Simulation summary

[DFT (PBEsol)] Ti₂Mo₅Co (space group Pmmm), +3% strain applied along the [100] axis: calculated energy gap = 0.00 eV
[hybrid DFT (HSE06)] CsNb3O8 (space group P21/m): calculated energy gap = 3.96 eV
[hybrid DFT (HSE06)] C₄H₄Li₂O₆ (space group C2): calculated energy gap = 6.33 eV
[hybrid DFT (HSE06)] Hf₂ZrN₄ (space group Pnma): calculated energy gap = 0.54 eV
[r2SCAN-L] triclinic Ag₂Mo₂O₇, +1% (100) biaxial strain: calculated energy gap = 2.16 eV [measured: unstrained Ag2Mo2O7 (P-1): band gap 2.63 eV (diffuse reflectance)]
[DFT (r2SCAN)] Sr₂AuAl (space group R3m), same cell size and shape as Sr₂PdAl: calculated energy gap = 0.00 eV
[DFT (r2SCAN)] Al7Si4As7 (space group P3m1): calculated energy gap = 0.85 eV
[DFT (PBEsol)] Ca₂CdO₃ (space group P3̄m1): calculated energy gap = 2.39 eV
[hybrid DFT (HSE06)] BaHfS₃ (space group Pnma): calculated energy gap = 1.67 eV
[DFT (r2SCAN)] Sc4BiPSe2 (space group P2/m): calculated energy gap = 0.00 eV
[hybrid DFT (HSE06)] BaAg₂SiTe₂Se₂ (space group Fmm2): calculated energy gap = 1.22 eV
[hybrid DFT (HSE06)] K₂CuUCl₈ (space group P2/m): calculated energy gap = 1.18 eV
[GW (G0W0 from r2SCAN)] MgIn₂Se₄ (space group R3̄m): calculated energy gap = 1.73 eV
[hybrid DFT (HSE06)] VTe₄O₁₂ (space group P1): calculated energy gap = 2.58 eV
[hybrid DFT (HSE06)] CaIrP, (100) film, about 8 Å thick (on the ordered crystal's own axes), with La for the outermost Ca: calculated energy gap = 0.00 eV
[DFT (r2SCAN)] V6Mo5Co (space group Immm): calculated energy gap = 0.00 eV